DFT results

Crystal  Symmetry  Case  Functional  Computed Eg [eV]  experiment
calcium bismuth oxide (Ca4Bi6O13)  Amm2  start: r²SCAN  GW (G0W0@r2SCAN)  3.43  band gap 2.82 eV (powder, diffuse reflectance)
Na3Bi2NpS6  C2/m  -  HSE06  2.21  -
barium cobalt nitride (BaCoN3)  C2/m  -  HSE06  2.01  -
La3YO6  C2/m  -  HSE06  5.27  -
gold tantalum bromide (AuTaBr6)  R-3  -  HSE06  1.65  -
SiP2S6  R3  -  HSE06  2.56  -
Fe-Ni compound Fe2Ni  Cmcm  -  r2SCAN  0.00  -
Ta3SBr4Cl3  P3m1  -  HSE06  1.71  -